## L10 CoPt [P4/mmm], spins alternating (100) planes
rSCAN results
density of states N(E) averaged over approximately E_F ± 0.4 eV: 0.757 states/eV per atom
highest spin moment of any atom: 2.051 μB
lab value: CoPt (P4/mmm): ordered moment 1.7 μB (for Co, on a powder)

## BiSbSeTe2 [C2/m], sheet, 2 layers
r2SCAN+D3(BJ) results
energy of cleavage: 0.3 J m-2

## SrMgGe [P6̄m2, No. 187]
DFT (PBEsol) results
density of states N(E) averaged over approximately E_F ± 0.2 eV: 0.529 states/eV per atom
average band velocity magnitude at E_F: 2.903 10⁵ m/s
G_VRH: 22.67 GPa
VRH Young's modulus: 56.34 GPa
elastic stiffness constant C11: 87.70 GPa
elastic stiffness constant C12: 29.42 GPa

## Cs₂LiBiBr₆ [P3̄m1, No. 164]
hybrid DFT (HSE06) results
theoretical E_g (direct): 4.17 eV

## Tl₂Ag₂ZrS₄ [C222, No. 21]
r2SCAN+rVV10 results
crystal density: 6.09 g/cc
energy relative to competing phases: 74 meV/atom
cohesive energy per atom: 4.01 eV per atom

## KAu₃S₂ [R3̄m, No. 166]
HSEsol results
E_f: -0.4 eV per atom

## bismuth monobromide (BiBr) [Cmcm, No. 63]
r2SCAN+rVV10 results
atomic volume: 35 A^3/atom
lab value: BiBr (C2/m): volume 33.90 Å³/atom (diffraction)

## NdRhIn₅ [P4/mmm, No. 123]
DFT (r2SCAN) results
atomic volume: 23 A^3/atom

## CuFeBr₄ [P4̄2c, No. 112]
DFT (r2SCAN) results
largest atomic magnetic moment: 3.71 μB
J_s: 0.00 T
lowest energy among non-FM spin configurations, referenced to FM: -10 meV per magnetic atom

## Ir₂AlB₂ [I4/mmm, No. 139], (105) surface plane
DFT (PBE) results
E_surf: 1.8 J m-2

## KAgH2 [I4/mcm]
r2SCAN+rVV10 results
atomic volume: 16 A^3/atom

## In₂TeSe, free-standing 2D crystal, bilayer, one layer rotated by 180°, Se directly above In
PBE+D3(BJ) results
bilayer binding energy: 0.298 J m-2

## rock-salt hafnium nitride [Fm3̄m, No. 225]
DFT (PBEsol) results
density of states N(E) averaged over approximately E_F ± 0.2 eV: 0.301 states/eV per atom
average band velocity magnitude at E_F: 11.04 10⁵ m/s
Drude plasma energy ħω_p averaged over directions: 9.319 eV
ρ_0λ averaged over transport directions: 6.507 10⁻¹⁶ Ω m²
lab value: HfN (Fm-3m): plasma energy 8.09 eV (film, 295 K, Drude-Lorentz fit to published optical spectra)

## LiEuBr3 [Pnma]
DFT (r2SCAN) results
crystal density: 4.94 g/cc
energy relative to competing phases: 0 meV/atom
cohesive energy per atom: 3.64 eV per atom

## wurtzite AlN [P63mc], (11-20) surface, 9.4 Å film
DFT (PBE) results
valence band maximum below the vacuum level: 5.8 eV
lab value: AlN (P63mc): surface ionisation energy 9.5 eV (air-exposed epitaxial film, unchanged after sputter and anneal, synchrotron ARUPS)

## UTiPN [P4/nmm, No. 129]
r2SCAN+rVV10 results
crystal density: 8.62 g/cc
energy relative to competing phases: 271 meV/atom
cohesive energy per atom: 6.20 eV per atom
DOS at the Fermi level: 0.74 per eV per atom